[measured] K2PbNi(NO2)6 (J2_1 or related cubic structure, Fm-3, Z = 4): volume of the unit cell = 1181 Å³
[measured] SmP3H5NO10 (P-1, 40 atoms per cell, diffraction): volume of the unit cell = 429.9 Å³
[measured] V6Cu11O26 (P-1, 43 atoms per cell, diffraction): volume of the unit cell = 494.1 Å³
[measured] TlTbTe2 (R-3m, hexagonal axes, 12 atoms per cell, X-ray diffraction): volume of the unit cell = 409.9 Å³
[measured] WC (cubic, Fm-3m, Z = 4, powder, X-ray diffraction): volume of the unit cell = 75.15 Å³
[measured] GdNi4Au (MgSnCu4 type, F-43m, 24 atoms per cell, X-ray powder diffraction): volume of the unit cell = 362.2 Å³
[measured] CaAs2HF13 (P21/c, Z = 4, diffraction): volume of the unit cell = 915.7 Å³
[measured] BaSO4 (Pnma, Z = 4, diffraction): volume of the unit cell = 346.8 Å³